DFT results

formula & symmetry & case & method & result & observed \\
\hline
BaAgNiAl$_{5}$ & C2/m & - & PBEsol+DMFT & γ 6.216 mJ/(mol K²) & - \\
BaNb$_{7}$O$_{9}$ & P4/mmm & - & r2SCAN & vib. entropy (50 K) 17 J/(mol K); vib. entropy (100 K) 78 J/(mol K); vib. entropy (200 K) 223 J/(mol K); vib. entropy (298 K) 347 J/(mol K); vib. entropy (600 K) 609 J/(mol K); vib. entropy (1000 K) 818 J/(mol K) & - \\
TiGe & Pnma & on the lattice of ZrGe & PBEsol+DMFT & γ 1.332 mJ/(mol K²) & - \\
Co4NdB4 & P4_2/n, tetragonal & - & r2SCAN & energy above the convex hull 0.0 meV per atom; DOS at the Fermi level 0.42 per eV per atom; unrenormalised electronic heat capacity coefficient 8.82 mJ/(mol K²); theoretical density 7.54 g cm⁻³; total magnetization excluding 4f moments 0.00 μB per formula unit & - \\
CoNi$_{3}$Pt$_{4}$ & I4/mmm & - & PBEsol+DMFT & γ 73.136 mJ/(mol K²) & - \\
Ba$_{3}$Au$_{2}$Zn & P4/mmm & - & r2SCAN & energy above the convex hull 42 meV per atom; E$_{coh}$ 2.96 eV per atom; DOS at the Fermi level 0.87 per eV per atom; unrenormalised electronic heat capacity coefficient 12.30 mJ/(mol K²); theoretical density 7.42 g cm⁻³; E$_{form}$ (SOC) -0.545 eV per atom & - \\
Na$_{4}$B$_{2}$O$_{5}$ & C2/c & - & r2SCAN & isochoric heat capacity C$_{V}$ at T = 50 K 30 J/(mol K); isochoric heat capacity C$_{V}$ at T = 100 K 94 J/(mol K); isochoric heat capacity C$_{V}$ at T = 200 K 160 J/(mol K); isochoric heat capacity C$_{V}$ at T = 298 K 192 J/(mol K); isochoric heat capacity C$_{V}$ at T = 600 K 240 J/(mol K); isochoric heat capacity C$_{V}$ at T = 1000 K 260 J/(mol K) & - \\
SrAg$_{5}$Te$_{4}$ & Immm & - & r2SCAN+rVV10 & energy above the convex hull 94 meV per atom; E$_{coh}$ 3.16 eV per atom; DOS at the Fermi level 0.47 per eV per atom; unrenormalised electronic heat capacity coefficient 11.1 mJ/(mol K²); theoretical density 6.88 g cm⁻³; E$_{form}$ (SOC) -0.372 eV per atom & - \\
Nd5Cu5O13 & P2/m & - & r2SCAN & energy above the convex hull 51 meV per atom; DOS at the Fermi level 0.12 per eV per atom; unrenormalised electronic heat capacity coefficient 6.4 mJ/(mol K²); theoretical density 7.69 g cm⁻³; total magnetization excluding 4f moments 0.00 μB per formula unit & - \\
ZnTe & P6222 & - & r2SCAN+rVV10, harmonic, at constant volume & C$_{v}$ (r2SCAN, harmonic, T = 298 K) 48.2 J/(mol K) & ZnTe (F-43m): heat capacity = 11.9 cal/(mol K) \\
V$_{4}$CoRu$_{5}$ & P4/mmm & - & r2SCAN & energy above the convex hull 30 meV per atom; E$_{coh}$ 5.74 eV per atom; DOS at the Fermi level 0.75 per eV per atom; unrenormalised electronic heat capacity coefficient 17.6 mJ/(mol K²); theoretical density 9.59 g cm⁻³ & - \\
Co$_{2}$Pt & C2/m & - & PBEsol+DMFT & γ 47.97 mJ/(mol K²) & - \\
Sr$_{3}$Ga$_{3}$Ge$_{2}$TaO$_{14}$ & P321 & - & r2SCAN, harmonic & upper-to-lower edge frequency ratio of the lowest phonon band gap (r2SCAN, 1 if no gap) 1.1; vibrational zero-point energy at the r²SCAN level 66.9 meV per atom; r2SCAN vibrational entropy at 298 K 488 J/(mol K) & - \\
chalcopyrite BeSiN2 & I-42d & - & r2SCAN & vib. entropy (50 K) 0.4 J/(mol K); vib. entropy (100 K) 2.0 J/(mol K); vib. entropy (200 K) 12.4 J/(mol K); vib. entropy (298 K) 28.0 J/(mol K); vib. entropy (600 K) 74.8 J/(mol K); vib. entropy (1000 K) 119.6 J/(mol K) & - \\
MgRuGa & I4mm & (1 1 0) surface plane, 6.7 Å thick film & PBEsol+DMFT & γ 3.846 mJ/(mol K²) & - \\
Ba$_{3}$MgIr$_{2}$O$_{9}$ & P$\bar{3}$m1 & - & r2SCAN & energy above the convex hull 9 meV per atom; E$_{coh}$ 5.32 eV per atom; DOS at the Fermi level 0.17 per eV per atom; unrenormalised electronic heat capacity coefficient 6.1 mJ/(mol K²); theoretical density 8.12 g cm⁻³; E$_{form}$ (SOC) -2.158 eV per atom & - \\
Y$_{2}$Cu$_{2}$P$_{3}$ & C2/m & - & r2SCAN & energy above the convex hull 35 meV per atom; E$_{coh}$ 4.84 eV per atom; DOS at the Fermi level 0.05 per eV per atom; unrenormalised electronic heat capacity coefficient 0.77 mJ/(mol K²); theoretical density 5.26 g cm⁻³ & - \\
Pd$_{4}$Pt$_{4}$Bi & I4/mmm & - & r2SCAN & energy above the convex hull 17 meV per atom; E$_{coh}$ 4.70 eV per atom; DOS at the Fermi level 0.95 per eV per atom; unrenormalised electronic heat capacity coefficient 20.25 mJ/(mol K²); theoretical density 16.33 g cm⁻³; E$_{form}$ (SOC) -0.070 eV per atom & - \\
delta-Ni$_{2}$Al$_{3}$ & P$\bar{3}$m1 & - & PBEsol+DMFT & γ 3.515 mJ/(mol K²) & - \\
cobalt metaphosphate (CoP2O6) & C2/c & - & r2SCAN+U & isochoric heat capacity C$_{V}$ at T = 50 K 18.0 J/(mol K); isochoric heat capacity C$_{V}$ at T = 100 K 53.1 J/(mol K); isochoric heat capacity C$_{V}$ at T = 200 K 107.1 J/(mol K); isochoric heat capacity C$_{V}$ at T = 298 K 141.3 J/(mol K); isochoric heat capacity C$_{V}$ at T = 600 K 190.8 J/(mol K); isochoric heat capacity C$_{V}$ at T = 1000 K 210.6 J/(mol K) & - \\
SrMn2Al9 & P6/mmm & - & r2SCAN & energy above the convex hull 53 meV per atom; E$_{coh}$ 3.58 eV per atom; DOS at the Fermi level 0.27 per eV per atom; unrenormalised electronic heat capacity coefficient 7.7 mJ/(mol K²); theoretical density 3.33 g cm⁻³ & - \\
Cs$_{4}$Ce$_{3}$ThTe$_{8}$ & R$\bar{3}$m & - & r2SCAN+rVV10 & energy above the convex hull 6 meV per atom; E$_{coh}$ 4.27 eV per atom; DOS at the Fermi level 0.81 per eV per atom; unrenormalised electronic heat capacity coefficient 30.7 mJ/(mol K²); theoretical density 5.48 g cm⁻³ & - \\
C54 TiSi2 & Fddd & double counting: fixed, bands: pbesol, kelvin: 600 & PBEsol+DMFT at 600 K with a fixed double counting, paramagnetic & calculated paramagnetic-phase band gap from dynamical mean-field theory 0.0 eV; DMFT mass enhancement 1.11; DMFT Sommerfeld coefficient per mole of formula units 2.9 mJ/(mol K²); largest persistent on-site moment along one axis in the paramagnetic DMFT solution 0.07 μ_B; max. local √⟨m_z²⟩ (DMFT) 1.64 μ_B & TiSi2 (Fddd): band gap = 0 eV (a metal, no gap), Sommerfeld coefficient = 3.36 mJ/(mol K²) (from 1.6 to 22 K, from the heat capacity, on a single crystal) \\
Ni$_{3}$In with Pt substituted for 2 of the 18 Ni atoms and Sn for 2 of the 6 In atoms & - & - & r2SCAN & relative formation volume -12.6 %; heat of formation (ΔH$_{form}$) -0.142 eV/atom; ΔE vs. competing phases 0.065 eV/atom & - \\